Computed values

[DFT-LDA] Nb-Ta compound Nb2Ta5 (space group R-3m, No. 166): density of states within about 0.2 eV of the Fermi level = 1.381 states/eV per atom
[r²SCAN shifted to the HSE06 gap] MgB4O7 (space group Cmcm, No. 63): onset of direct absorption at 1 per μm = 9.56 eV, theoretical onset above band gap = 0.62 eV, onset of direct absorption at 10 per μm = 10.05 eV, direct absorption at 589 nm = 0.00 per μm, efficiency of an ideal solar cell 0.5 μm thick by direct absorption = 0.0 %
[r²SCAN] MgZn3S4 (magnesium zinc sulfide) (space group Pm, No. 6): elastic constant (C46) = 0.0 GPa
[r²SCAN] Sr-Ag-Ga-Sn compound SrAgGaSn2 (space group I-4m2, No. 119): absorption of a small sphere in water (400 to 700 nm) = 13 μm²/μm³, absorption of a small sphere in water (700 to 1350 nm) = 5.4 μm²/μm³
[r²SCAN] V-Pd-Pt compound VPd4Pt4 (space group I4/mmm, No. 139): mean interband ε2 from 800 to 2500 nm = 82
[r²SCAN] Ca-Y compound Ca3Y (space group P-6m2, No. 187): states at the Fermi level = 0.52 per eV per atom
[r²SCAN] Sc-Hf-Zr compound ScHf5Zr3 (space group P6_3/mcm, No. 193): reflectance (450 nm) = 56 %, reflectance (550 nm) = 53 %, reflectance (633 nm) = 52 %, reflectance (650 nm) = 53 %
[r²SCAN] Na-Mg-Nb-Ru compound Na3Mg2Nb9Ru2 (space group P4/mmm, No. 123): bulk modulus = 53 GPa
[r²SCAN + SOC] MgFeRh2C (space group P4/mmm): magnetic anisotropy constant = 0.79 MJ/m³, magnetic anisotropy energy = 0.31 meV per magnetic atom
[r²SCAN+rVV10 and r²SCAN] Hf3ZrS8 (space group R-3m): electron Frohlich coupling = 1.37, electron polaron binding = 50 meV, electron polaron mass = 0.69 m_e, hole Frohlich coupling = 1.77, hole polaron binding = 67 meV, hole polaron mass = 1.2 m_e
[PET-MAD-S 1.6+D3(BJ) (machine-learned potential)] CsScZnF6 (cesium scandium zinc fluoride) (space group P312, No. 149): bulk modulus = 37 GPa
[r²SCAN+rVV10] Ba-Rh-Ag compound Ba8Rh3Ag (space group R-3m, No. 166): field gradient Vzz (Rh) = -3.83 ×10²¹ V/m², field gradient's asymmetry (Rh) = 0.59, field gradient Vzz (Ag) = -5.38 ×10²¹ V/m², field gradient's asymmetry (Ag) = 0.00
[r²SCAN+rVV10 shifted to the HSE06 gap] AsP5 (space group Cm): refractive index at long wavelengths = 3.43, electronic permittivity = 11.8, refractive index at 589 nm = 3.80, birefringence at long wavelengths = 0.519, birefringence at 589 nm = 0.536, onset of direct absorption at 1 per μm = 0.81 eV
[r²SCAN+rVV10] orthorhombic CaBr2(010)/tetragonal Ba3SiO5(110) stack: work of separation = 0.94 J/m², shortest distance across = 2.11 Å, interface dipole = 2.64 eV
[HSE] SnTl2MnPo4 (space group I-42m, No. 121): theoretical band gap = 0.48 eV
[r²SCAN+rVV10 shifted to the HSE06 gap] C18H28N2O9 (space group C2, No. 5): refractive index at long wavelengths = 1.66, electronic permittivity = 2.76, refractive index at 589 nm = 1.69, birefringence at long wavelengths = 0.122, birefringence at 589 nm = 0.134, Abbe number = 33
[r²SCAN] Ag2ZnPbS4 (silver zinc lead sulfide) (space group I-4, No. 82): lowest optical phonon at the zone centre (negative if imaginary) = 30.82 cm⁻¹
[r²SCAN with HSE06 band edges] chalcopyrite AlCuS2, v_S center, in the growth that favours it most: formation energy with Fermi level in mid gap = 2.21 eV
[r²SCAN] MgAg5SbO6 (space group P-31c, No. 163), at 300 K: frequency below which heat is carried (50%) = 66 cm-1, frequency below which heat is carried (90%) = 286 cm-1
[r²SCAN+rVV10] Tl2TeBr6 (space group P4/mnc, No. 128): electrons per atom (filled shells, Tl 6s) = 2.0, band centre from the valence band top (filled shells, Tl 6s) = -3.69 eV, electrons per atom (filled shells, Tl 6p) = 0.7, electrons per atom (filled shells, Te 5s) = 2.0, band centre from the valence band top (filled shells, Te 5s) = -10.81 eV, electrons per atom (filled shells, Te 5p) = 2.8
[SevenNet-0 (machine-learned potential)] Bi4O4TeS (space group Cmmm, No. 65): lowest optical phonon at the zone centre (negative if imaginary) = -75.84 cm⁻¹
[r²SCAN] Mg-In-Sn compound MgIn4Sn (space group P-6m2, No. 187): mean Bader charge (Mg) = 1.23 e, mean Bader charge (In) = -0.29 e, mean Bader charge (Sn) = -0.06 e
[r²SCAN] SrAu4Zn2 (space group I4/mmm): shear modulus = 21 GPa, Young's modulus = 59 GPa
[r²SCAN] ZrNiZnAl (space group F-43m): wavelength (dip in reflectance) = 530 nm, reflectance (dip in reflectance) = 40 %
[r²SCAN] Ba-Pt-Sn compound BaPtSn2 (space group Cmcm, No. 63): colour CIELAB (L*) = 72, colour CIELAB (a*) = 0.00, colour CIELAB (b*) = 1, colour CIELAB (C*) = 1
[HSE] Ti-Ta-Ru-Co compound Ti3TaRu3Co (space group P4mm, No. 99): density of states within about 0.2 eV of the Fermi level = 0.193 states/eV per atom, spin polarisation near the Fermi level = 4.82 %, largest spin moment on one atom = 1.868 μB
[r²SCAN] SrBe3O4 (strontium beryllium oxide) (space group P-62c, No. 190): electronic permittivity = 2.98, ionic permittivity = 5.32, refractive index = 1.73, birefringence = 0.015, reflectance below the gap = 0.071, electronic polarisability = 7.71 Å³ per formula unit
[r²SCAN] spinel Al2MgS4: theoretical band gap = 3.00 eV [experiment: Al2MgS4 (Pnma): optical gap 4.33 eV (at 13 K, by optical absorption, on a single crystal)]
[r²SCAN+rVV10 shifted to the HSE06 gap] C10H10O4 (space group P-1): theoretical onset above band gap = 0.00 eV, onset of direct absorption at 10 per μm = 2.64 eV, direct absorption at 589 nm = 0.00 per μm, efficiency of an ideal solar cell 0.5 μm thick by direct absorption = 12.1 %
[r²SCAN] Zr6C5O (space group C2/m): superconducting temperature at other mu star (0.10) = 1.0 K, superconducting temperature at other mu star (0.16) = 0.00 K
[r²SCAN] Zr2FeP2 (zirconium iron phosphide) (space group C2/m, No. 12): field gradient Vzz (Fe) = 9.03 ×10²¹ V/m², field gradient's asymmetry (Fe) = 0.10
[an estimate of Ce³⁺'s light (r²SCAN+U ΔSCF and a learned potential's force constants)] CNAS (NbAl3Ca3Si2O14): estimated Stokes shift of Ce³⁺ = 0.39 eV, estimated width of each of Ce³⁺'s two emission bands at 300 K = 257 meV